Computed values

At the r2SCAN meta-GGA level, LiBH4 (space group Pnma) shows a Pugh's ductility index (B/G) of 3.01, a longitudinal sound velocity vL of 5.57 km/s, a transverse wave speed cT of 2.67 km/s, an average sound velocity of 3.01 km/s, a Debye temperature of 437 K and a κ_min of 1.5 W m-1 K-1. According to r²SCAN with the coupling to phonons, Zr2O (space group P312) has a γ (r2SCAN, with SOC correction if any) of 5.50 mJ/(mol K²). At the r2SCAN meta-GGA level, W3TiSi8 (space group P4/mmm) shows a bulk resistivity at room temperature of 20.6 μΩ·cm. According to r2SCAN meta-GGA, Mg3Hf2ZrN6 (space group C2/m) (at 300 K) has a phononic part of the thermal conductivity of 12 W m-1 K-1, an isotopically pure lattice thermal conductivity of 13 W m-1 K-1, a lattice thermal conductivity at a grain size of 100 nm of 6.8 W m-1 K-1, a lattice component of thermal diffusivity of 4.4 mm²/s, an isochoric volumetric heat capacity of 2.79 MJ/(m³ K) and a heat-capacity-weighted anharmonic phonon linewidth as a percentage of frequency of 2.0. At the N12 level, Cd4Zn2Se5Te (space group P3m1) shows a ΔEf of -0.50 eV per atom. According to r2SCAN meta-GGA, Ag4TeS (space group C2/c) has a total DOS at the Fermi energy calculated with SOC of 0.008 per eV per atom. According to r²SCAN+rVV10, C15H14O5S (space group P-1) has an average Bader charge of C of 0.14 e, an average Bader charge of H of 0.07 e, an average Bader charge of O of -1.26 e and an average Bader charge of S of 3.17 e. At the r²SCAN+rVV10 level, YbGa2Se4 (space group Cccm) shows an Yb 5d orbital occupancy per atom of 1.4, a normalized first moment of the occupied Yb 4f projected density of states about EF of -0.06 eV, a Ga 4s orbital occupancy per atom of 1.0, a normalized first moment of the occupied Ga 4s projected density of states about EF of -8.54 eV and a Ga 4p orbital occupancy per atom of 1.7. At the r2SCAN meta-GGA level, Cl as an interstitial at the interface of Mo(110) on 4H-SiC(0001) (1.22×10¹⁴ per cm²) (remark: another sort of site lies lower; the cell has a built-in field; an idealized interface; this method failed its lab check on Si and Ge) shows an electron Schottky barrier height of 1.32 eV and a Schottky barrier height to p-type material, φBp of 1.28 eV. At the r2SCAN meta-GGA level, Ba2Zn2Sn3 (space group Cmcm) shows a total DOS at the Fermi energy calculated with SOC of 0.35 per eV per atom. At the r2SCAN meta-GGA level, non-crystalline GeAsTeSe (atomic ratio Ge:As:Te:Se = 21:18:47:14) (remark: a learned potential made the glass) shows a zero-frequency dielectric constant of 17.229. According to r2SCAN meta-GGA, potassium tantalum oxide (KTaO3) (space group Pm-3m) (-1% biaxial strain in the (110) plane) has a calculated Eg^dir of 3.204 eV. In the lab, unstrained KTaO3 (Pm-3m) shows a smallest direct gap of 4.15 eV (295 K, spectroscopic ellipsometry). At the HSE06 + spin-orbit coupling level, p-type carriers in Ca3MoO6 (space group R-3) (remark: The holes are so heavy that they may hop rather than move in bands, which the calculation assumes) shows a S at carrier concentration 1e+18 cm⁻³ and T = 900 K of 857 μV/K, a S at carrier concentration 1e+19 cm⁻³ and T = 900 K of 659 μV/K, a S at carrier concentration 1e+20 cm⁻³ and T = 900 K of 460 μV/K and a S at carrier concentration 1e+21 cm⁻³ and T = 900 K of 262 μV/K. At the r2SCAN meta-GGA level, the Y15MnO16(O2)8 (010) surface (space group Cm) shows an E_surf of 1.19 J m-2. According to r2SCAN meta-GGA, CaNi4Ga (space group Cmmm) has a size of the Ga NMR quadrupolar coupling CQ of 34.9 MHz and a highest ν_NQR(Ga) of 19.0 MHz. According to r²SCAN+U, Sr2MnAsO6 (space group I4/m) (remark: without LO-TO splitting) has a top zone-centre optical mode of 757 1/cm. At the r²SCAN+rVV10 level, a free-standing 2D crystal of CaTlSCl (space group R3m) (1 layer) shows a ΔEf of -1.77 eV per atom. According to r²SCAN with HSE06 band edges, Hf-site Al in hafnium germanate (HfGeO4) (space group I41/a) has a ZPL position for electron capture by a center of charge 0 of 4.98 eV, a lattice reorganization energy λ (e⁻ capture, initial q = 0) of 1.13 eV, an avg. phonon energy (e⁻ capture at q = 0) of 62 meV, a classical electron capture barrier for charge state 0 of 3.26 eV, an emission maximum assuming radiative electron capture by a center of charge 0 of 3.85 eV and a luminescence band width at 300 K for capture of an electron by the defect with charge 0 of 0.68 eV. According to r2SCAN meta-GGA, Sc3Cu4Ge2Si2 (space group Immm) has a main component Vzz of the EFG tensor at Cu of -1.63 ×10²¹ V/m², a quadrupole asymmetry parameter for copper of 0.52, a size of the Cu NMR quadrupolar coupling CQ of 8.67 MHz, a highest ν_NQR(Cu) of 4.53 MHz, a main component Vzz of the EFG tensor at Ge of 7.58 ×10²¹ V/m² and a quadrupole asymmetry parameter for germanium of 0.39. At the HSE06 hybrid DFT level, MgRh2Sn2 (space group P4/mbm) shows a calculated band gap of 0.00 eV. At the r2SCAN meta-GGA level, Cr2RhIr (space group I4/mmm) shows a magnetization M of 0.00 μB/atom. At the r2SCAN meta-GGA level, BaMgGa (space group P4/nmm) shows a density of 4.178 g cm⁻³, a ⟨dNN⟩ of 3.101 angstrom, a lattice parameter a of 4.772 angstrom, a unit cell dimension c of 8.076 angstrom and a mean bond length between the Ga site and its 4 nearest neighbours of 2.876 angstrom. According to HSE06 hybrid DFT, La4PAsSb2 (space group P2/m) has a lowest q = 0 optical phonon frequency ν_opt (minus sign if imaginary) of 70.63 1/cm. At the r²SCAN+rVV10 level, SrIn2NpCl8 (space group P2/m) shows a magnetization M of 0.26 μB/atom. At the r2SCAN meta-GGA level, La8RuIrPt2 (space group P2/m) shows a total DOS at the Fermi energy calculated with SOC of 0.82 per eV per atom and a cohesive energy with SOC of 5.11 eV per atom. At the r²SCAN+rVV10 level, CaGa2Bi2 (space group R-3m) shows a volume-normalized absorption cross section of a small nanosphere in water (400–700 nm) of 8.4 μm²/μm³ and a volume-normalized absorption cross section of a small nanosphere in water (700–1350 nm) of 2.1 μm²/μm³. At the r²SCAN+U level, Pu(SO4)2 (space group R3) shows an atomic volume of 16.4 Å^3/atom. According to r2SCAN meta-GGA, Ca2IrBiN (space group P4/mmm) has an average atomic basin volume of calcium from Bader analysis of 14.0 Å3, an average atomic basin volume of iridium from Bader analysis of 27.1 Å3, an average atomic basin volume of bismuth from Bader analysis of 41.0 Å3 and an average atomic basin volume of nitrogen from Bader analysis of 13.3 Å3. According to rev-vdW-DF2, La2CuAl3 (space group Cm) has an atomic volume of 22.9 Å^3/atom. According to r²SCAN+U, Zn2FeV3O11 (space group P-1) has an E_hull of 4 meV per atom and a density of 4.14 g cm⁻³. At the HSE06 hybrid DFT level, RbGdO2 (space group R-3m) shows a calculated minimum direct band gap of 5.01 eV. At the r2SCAN meta-GGA level, YPdPb (space group P-62m) shows a real permittivity ε′ at 633 nm of -2.0 and an imaginary dielectric function ε2(633 nm) of 21.